Simulation summary

When ZrOs (space group Pm-3m) is calculated with DFT-PBEsol, the volume is 17.1 Å³ per atom. In the lab, it shows a volume of 17.37 Å³/atom (diffraction).
We ran r2SCAN+rVV10 on CsCaP (space group P4/nmm, #129) and found that its magnetic moment is 0.00 μB per atom.
We ran DFT (LDA) on lithium gallium selenide (LiGaSe2) (space group I-42d, #122) and found that its lowest optical phonon at the zone centre (negative if imaginary) is 65.20 cm⁻¹.
We ran DFT-HSE06 on Na2CaHfO4 (space group C2/m) and found that its magnetic moment is 0.00 μB per atom.
When ScInAlN3 (space group P3m1, #156) (+3% axial strain in the [0001] direction) is calculated with PET-OMat-S (machine-learned potential), the energy relative to the unstrained cell is 11.52 meV/atom and the uniaxial stress, positive in tension is 11.23 GPa.
We ran DFT-HSE06 on rock-salt PbTe (space group Fm-3m) and found that its calculated smallest direct gap is 1.084 eV. In experiments on it, the smallest direct gap is 0.32 eV (rocksalt, 300 K).
When Ti2SO3 (space group Amm2, #38) is calculated with DFT-PBEsol, the formation energy is -2.57 eV per atom.
When CuGaO(PO4) (space group C2/m, #12) is calculated with DFT-r2SCAN, the volume is 11.6 Å³ per atom.